1. GaAl$_{4}$P$_{4}$As (R3m, #160), shear strain of +1.2% between the [0001] and [11$\bar{2}$0] directions: r²SCAN computed smallest direct gap 2.254 eV
2. Fe2Rh3Pt2 (Cmmm): r²SCAN field gradient Vzz (Fe) 1.28 ×10²¹ V/m², field gradient's asymmetry (Fe) 0.15
3. Mn2ZrS4 (P4122): r²SCAN gap slope with pressure -57.4 meV/GPa, computed gap slope with log volume 4.02 eV, computed least direct gap slope with log volume 3.99 eV, log moment slope with log volume 0.25, hydrostatic bulk modulus 70.1 GPa
4. Y$_{3}$Zr$_{2}$N$_{4}$ (P$\bar{3}$m1, #164), neutral N-site vacancy (site 1 of 2), 36-atom host supercell, chemical potentials taken from the elemental phases: HSE (remark: doubtful: it includes the strain energy of another functional's geometry) formation energy 4.05 eV
5. BaBiO$_{2}$Cl (Cmcm, #63): r²SCAN bulk modulus 42 GPa
6. ZnGa$_{3}$ON$_{3}$ (P1, #1), Zn-site vacancy, Wyckoff position 1a (0.16, 0.82, 0.25): HSE transition level above valence band (-1/-2) 1.79 eV, transition level below conduction band (-1/-2) 0.82 eV
7. Pd$_{2}$ZnAl$_{4}$ (P4/mmm, #123): r²SCAN volume 15.5 Å³/atom
8. BeSiO$_{3}$ (R$\bar{3}$c, #167): DD-r²SCANH excess of the least direct gap over the band gap by DD-r2SCANH 0.00 eV
9. BaAg$_{3}$Te$_{3}$ (P6$_{3}$/m, #176): r²SCAN+rVV10 reflectance (450 nm) 29 %, reflectance (550 nm) 22 %, reflectance (633 nm) 15 %, reflectance (650 nm) 14 %
10. Na2Cu2US4 (C2/m): r²SCAN nearest neighbours (Cu–S) 2.31 Å, nearest neighbours (U–S) 2.70 Å, nearest neighbours (Na–S) 2.91 Å
11. Cu3VSe4 (P-43m), at 300 K: r²SCAN lattice thermal conductivity 7.1 W/(m K), isotopically pure lattice thermal conductivity 7.2 W/(m K), lattice thermal conductivity in 100 nm grains 3.4 W/(m K), lattice thermal diffusivity 4.0 mm²/s, isochoric heat capacity 1.78 MJ/(m³ K), heat capacity weighted anharmonic linewidth percent of frequency 1.3 [observed: thermal conductivity 7.07 W/(m K) (polycrystal, 99% dense, 323 K, less the electrons' part, laser flash with Dulong-Petit heat capacity)]
12. ZnNb$_{2}$Se$_{4}$ (C2/m, #12): r²SCAN states at the Fermi level per eV per atom of its element (Zn 3d) 0.006, states at the Fermi level per eV per atom of its element (Nb 4d) 0.92, states at the Fermi level per eV per atom of its element (Se 4p) 0.14